crystal	space group	case	method	bulk modulus [GPa]	lab value
NaLi5S3	Imm2	-	PBEsol	38	-
NbSiC	P4/nmm	-	PET-MAD-S 1.6 (machine-learned potential)	198	-
Al3BC3	P63/mmc	-	PBE	148	Al3BC3 (phase not stated): bulk modulus = 123 GPa (ceramic)
CaNi2P2	I4/mmm	-	PBEsol	131	-
GaBP2	R3m	-	PET-OMAD-S (machine-learned potential)	109	-
purple plague (AuAl2)	Fm-3m	lattice fixed to that of PtAl2	PBEsol	147	-
SrCa2NSb	P4/mmm	-	PBEsol	58	-
zirconium silicon sulfide (ZrSiS)	P4/nmm	-	PBEsol	141	bulk modulus = 141 GPa (tetragonal PbFCl-type, high-pressure synchrotron XRD)
ZrB6	Pm-3m	no spin	r2SCAN	185	-
silver iodide (AgI)	F-43m	-	PBE	26	bulk modulus = 24.3 GPa (cubic ZnS type, mean cation polyhedral modulus, equals crystal's by symmetry)
Cr2B	I4/mcm	-	PET-OMAD-S (machine-learned potential)	267	-
K3Ag3As2	R-3m	-	r²SCAN+rVV10	29	-
reidite (zirconium silicate)	I4_1/a	-	PET-OMAD-S (machine-learned potential)	235	ZrSiO4 (zircon, I41/amd): bulk modulus = 223.9 GPa (298 K, adiabatic)
titanium orthosilicate (TiSiO4)	I-4m2	-	rigid-ion Morse (force field)	108	-
NbBeSi	P4/nmm	-	r2SCAN	171	-
calcium disilicide (CaSi2)	I4_1/amd	-	PBEsol	65	-